Computed values

Within PBEsol, YFeGe2 in R-3m (remark: not the ground state) is found to have a B0 of 103 GPa.

monoclinic CdZnHg2Se3Te in Cm was studied in Stillinger-Weber (force field), where its polycrystalline transverse sound velocity equals 1.788 km s⁻¹ and its Debye characteristic temperature from elastic data equals 196.2 K.

the ScSi/Si (001) contact, with segregated Al was studied in r2SCAN with HSE06 band edges (remark: this method failed its lab check), where its n-type Schottky barrier equals 0.41 eV and its p-type Schottky barrier equals 0.71 eV.

Experimentally, unstrained C6H6 (Pbca) has a volume of 10.30 Å³/atom (150 K, diffraction). benzene I (C6H6) (+1.5% isotropic strain within the (010) plane) was studied in HSE06+D3(BJ) (remark: doubtful: the cell isn't fully relaxed), where its mean atomic volume equals 9.7 Å³ per atom.

orthorhombic Rb3WH7 in Fmm2 was studied in HSE06, where its theoretical VBM–CBM gap equals 2.73 eV.

orthorhombic cesium tungstate (Cs2WO4) in Pnma was studied in r²SCAN (remark: without LO-TO splitting), where its highest phonon wavenumber at q = 0 (without LO–TO splitting) equals 938 cm⁻¹.

Within r2SCAN+rVV10, orthorhombic SrSnTeSe in Pmm2 is found to have a tellurium 5p band centre (filled states only, valence band top at zero) of -2.45 eV, a selenium 4p occupation number per atom of 4.8 and a selenium 4p band centre (filled states only, valence band top at zero) of -2.67 eV.

Within r²SCAN, MgHf2C in R-3m is found to have a Vzz(Mg) of -2.17 ×10²¹ V/m², an electric field gradient asymmetry η at the magnesium nucleus of 0.00, a Mg quadrupolar coupling constant CQ (absolute value) of 10.5 MHz, a frequency of the uppermost Mg NQR line of 3.14 MHz, a Vzz(Hf) of 16.2 ×10²¹ V/m² and an electric field gradient asymmetry η at the hafnium nucleus of 0.00.

monoclinic Cs2PuS3 in P21/m was studied in r2SCAN+rVV10 shifted to the HSE06 gap, where its refractive index in the long-wavelength limit equals 2.28, its clamped-ion dielectric permittivity ε(∞) equals 5.21, its refractive index at 589 nm equals 2.57, its long-wavelength refractive-index anisotropy equals 0.271, its birefringence at 589 nm equals 0.540 and its lowest photon energy with direct absorption coefficient α_dir ≥ 1 μm⁻¹ equals 1.65 eV.

The (001) surface of CuSb2F12 in P-1 was studied in r2SCAN+rVV10, where its surface IP equals 9.37 eV.

Ba2SrB2O6 in C2/m was studied in SevenNet-0 (machine-learned potential), where its mean atomic volume equals 15.2 Å³ per atom.

Within r2SCAN with HSE06 band edges, a S-for-O substitution in monoclinic samarium iodate (Sm(IO3)3) in P21/c (4e site (0.36, 0.66, 0.05)) (remark: further charges may be stable) is found to have an unpaired electron count at charge +4 of 0.00, an unpaired electron count at charge +3 of 1, an unpaired electron count at charge +2 of 0.00, an unpaired electron count at charge +1 of 1 and an unpaired electron count at charge 0 of 0.00.

tetragonal Rb2KAgO in P4/mmm was studied in r2SCAN+rVV10, where its in-plane (ab) hole effective mass equals 1.1 m_0 and its m*h,∥c equals 12 m_0.

Within HISS, an isolated sheet of orthorhombic InGaSe2 in Pmm2 (layer number N = 1) is found to have a surface electron affinity (EA) of 3.78 eV.

Within r2SCAN+rVV10, RbAgSnTe3 in P21/m is found to have a nearest-neighbour Ag–Ag distance of 2.81 angstrom, an Ag–Te nearest-neighbor distance of 2.83 angstrom, a Sn–Te nearest-neighbor distance of 2.89 angstrom and a Rb–Te nearest-neighbor distance of 3.66 angstrom.

Sm4Pd10In21 in C2/m was studied in r²SCAN, where its product of resistivity and electron mean free path along the least favourable axis equals 63.4 ×10⁻¹⁶ Ω m².

tetragonal Li2GeVO5 in P4/nmm was studied in r2SCAN+U, where its elastic constant C11 equals 219 GPa, its elastic constant C12 equals 72.6 GPa, its elastic constant C13 equals 72.7 GPa, its elastic constant C33 equals 112 GPa, its elastic constant C44 equals 60.9 GPa and its elastic constant C66 equals 61.2 GPa.

Within r2SCAN+rVV10, Fr2CuO2 in I4/mmm is found to have a 450 nm reflectance of 7 %, a 550 nm reflectance of 36 %, a 633 nm reflectance of 26 % and a 650 nm reflectance of 25 %.

Within r2SCAN shifted to the HSE06 gap + SOC, tetragonal RbSnBr2Cl in I4/mcm is found to have a theoretical onset–gap separation (E_onset − E_gap) of 0.14 eV, a lowest photon energy with direct absorption coefficient α_dir ≥ 10 μm⁻¹ of 2.21 eV, a direct-transition absorption coefficient α(589 nm) of 5.8 per μm and a η_max of an ideal 0.5 μm thick solar cell (direct transitions only) of 27.6 %.

rhombohedral Ba3Pt8Au in R3m was studied in r²SCAN, where its density of states at the Fermi energy equals 0.67 per eV per atom.

Within r²SCAN, Sc3Ru in Pnma is found to have a 450 nm reflectance of 51 %, a 550 nm reflectance of 51 %, a 633 nm reflectance of 50 % and a 650 nm reflectance of 50 %.

Li2AgAl2 in R-3m was studied in r²SCAN, where its average volume of lithium atoms by Bader partitioning equals 3.5 Å^3, its average volume of silver atoms by Bader partitioning equals 32.5 Å^3 and its average volume of aluminum atoms by Bader partitioning equals 18.2 Å^3.

Within r2SCAN shifted to the HSE06 gap, monoclinic NaCaTiTaO6 in Pc is found to have a n (λ = 589 nm, E at 3° to a) of 2.20, a principal refractive index at 589 nm (axis nearly normal to the ab plane) of 2.22 and a n (E ∥ b, λ = 589 nm) of 2.23.

monoclinic Fr3CeF7 in Cm was studied in r2SCAN+U, where its distance to the convex hull equals 0.0 meV/atom and its ρ equals 5.55 g/cm³.

Within r2SCAN+rVV10, triclinic C24H27NO6 in P1 is found to have a mean Bader charge on carbon atoms of 0.21 e, a mean Bader charge on hydrogen atoms of 0.13 e, a mean Bader charge on oxygen atoms of -1.22 e and a mean Bader charge on nitrogen atoms of -1.31 e.

tetragonal HfZr8 in I4/mmm was studied in r²SCAN, where its mean Bader charge on hafnium atoms equals -0.66 e and its mean Bader charge on zirconium atoms equals 0.08 e.

C15 Laves phase TaV2 (-3% [110] uniaxial strain, lateral dimensions fixed) was studied in HISS, where its lowest zone-center optical phonon frequency (negative if imaginary) equals 72.93 cm⁻¹.

Within HSE06 + SOC, conduction electrons in tetragonal thallium indium ditelluride in I4/mcm is found to have a thermoelectric power (TEP) at 900 K with doping of 1e+18 per cubic centimetre of -523 μV K⁻¹, a thermoelectric power (TEP) at 900 K with doping of 1e+19 per cubic centimetre of -439 μV K⁻¹, a thermoelectric power (TEP) at 900 K with doping of 1e+20 per cubic centimetre of -248 μV K⁻¹ and a thermoelectric power (TEP) at 900 K with doping of 1e+21 per cubic centimetre of -84 μV K⁻¹.

Within r2SCAN+rVV10, the Cd_Te–Te_Cd double antisite in trigonal Cd2TeSe in P3m1 (charge: 0) (remark: ends as another defect, in which an exchanged atom lies far from the site that it was given) is found to have a total energy change on exchanging the positions of two nearby atoms of 3.43 eV.

hexagonal SmPdZn in P-62m was studied in r²SCAN, where its 450 nm reflectance equals 47 %, its 550 nm reflectance equals 54 %, its 633 nm reflectance equals 56 % and its 650 nm reflectance equals 58 %.

Within r²SCAN, rhombohedral Rh2Sn3S3 in R-3 is found to have a Rh–S nearest-neighbor distance of 2.41 angstrom and a Rh–Sn nearest-neighbor distance of 2.55 angstrom.

monoclinic Ag2Al in Cm was studied in r²SCAN, where its density of states at the Fermi energy equals 0.25 per eV per atom.